Calculated properties

Sc3Zr (P-6m2), Zr-site Hf, on 1 of 9 sublattice sites | LDA | density of states within about 0.4 eV of the Fermi level 1.645 states/eV per atom
YPt2Si (Pnma) | BLYP | density of states within about 0.4 eV of the Fermi level 0.372 states/eV per atom
PtAgCuAl3 (Pmm2), neutral Al vacancy (site 1 of 3), 24-atom cell | r²SCAN+SOC | density of states within about 0.4 eV of the Fermi level 0.374 states/eV per atom
HfNbV2C4 (R3m) | r²SCAN+rVV10 | density of states within about 0.4 eV of the Fermi level 0.390 states/eV per atom
Pt4In (C2/c), Cd substituting for In, 1 in 6 | r2SCAN | density of states within about 0.4 eV of the Fermi level 0.604 states/eV per atom
SnMo3SSe7 (P3m1) | rVV10 | density of states within about 0.4 eV of the Fermi level 0.227 states/eV per atom
V2Sn3S6Se4 (P3m1) | SCAN+rVV10 (remark: doubtful: the cells may differ in a second way, such as a distortion that only some of them made, so their differences needn't come from the stated change) | density of states within about 0.4 eV of the Fermi level 0.315 states/eV per atom
BaSr3Pd2Ag6Ga8 (Fmm2) | r²SCAN+SOC | density of states within about 0.4 eV of the Fermi level 0.488 states/eV per atom
RuPtNi2Al4 (P4/mmm), neutral vacancy on the Ni sublattice (site 1 of 2), supercell size: 32 atoms | BEEF-vdW | density of states within about 0.4 eV of the Fermi level 0.378 states/eV per atom
Hf5In (P4/mmm), neutral He interstitial, 24-atom cell | vdW-DF3-opt2 | density of states within about 0.4 eV of the Fermi level 1.018 states/eV per atom
Sn3Ge3Si (Cm), Ge-site N (site 3 of 6), 8.33% N doping | HSE12+SOC | density of states within about 0.4 eV of the Fermi level 0.136 states/eV per atom
MnGa4 (Im-3m), under 8 GPa pressure | rSCAN | density of states within about 0.4 eV of the Fermi level 0.242 states/eV per atom | largest spin moment on one atom 1.557 μB; vs lab value: MnGa4 (cubic PtHg4 type, Im-3m) at ambient pressure: ordered moment = 0.8 μB (for Mn, 1.5 K, neutron powder diffraction)
AgAuIn4 (P-6m2), 3 + 3 superlattice | r2SCAN (remark: doubtful: the k-mesh, or the interpolation on it, may be too coarse) | density of states within about 0.4 eV of the Fermi level 0.309 states/eV per atom
Cu3W13 (Amm2) | TM | density of states within about 0.4 eV of the Fermi level 0.704 states/eV per atom
Co7Al2 (P-3m1), no spin | r2SCAN | density of states within about 0.4 eV of the Fermi level 2.019 states/eV per atom
Ca2Zn3Al (P63/mmc), Au substituting for Zn, 1 in 18 | r²SCAN+SOC | density of states within about 0.4 eV of the Fermi level 0.370 states/eV per atom
HfZr3Ga4Sb4 (I4mm) | HSE06 | density of states within about 0.4 eV of the Fermi level 0.522 states/eV per atom
Ga3NPAs (Cm) | BEEF-vdW | density of states within about 0.4 eV of the Fermi level 0.033 states/eV per atom
Zr6FeCu5 (Immm) | HSE06 | density of states within about 0.4 eV of the Fermi level 0.719 states/eV per atom
Zr2TaNb3N6 (Pm), P substituting for N (next to 3 Nb and 3 Zr), 1 in 12 | PBEsol (remark: doubtful: it relaxed to a cell whose proportions differ from the given one's by over 8%) | density of states within about 0.4 eV of the Fermi level 0.345 states/eV per atom
ordered SrMg0.25Zn0.75 (Pmm2), Sr-site Zr (next to 7 Zn), on 1 of 16 sublattice sites | optB88-vdW | density of states within about 0.4 eV of the Fermi level 0.898 states/eV per atom
DyZnAl (P-62m) | PBEsol | density of states within about 0.4 eV of the Fermi level 2.016 states/eV per atom | spin polarisation near the Fermi level -76.27 % | largest spin moment on one atom 4.673 μB
MnFe8Ni3 (Pmmm), under 2.5 GPa pressure | OFR2 | density of states within about 0.4 eV of the Fermi level 0.877 states/eV per atom | spin polarisation near the Fermi level -48.58 % | largest spin moment on one atom 3.287 μB
Cu3AgAl3 (R3) | r2SCAN | density of states within about 0.4 eV of the Fermi level 0.269 states/eV per atom | energy relative to the P1 order with 50% unlike pairs 10.80 meV/atom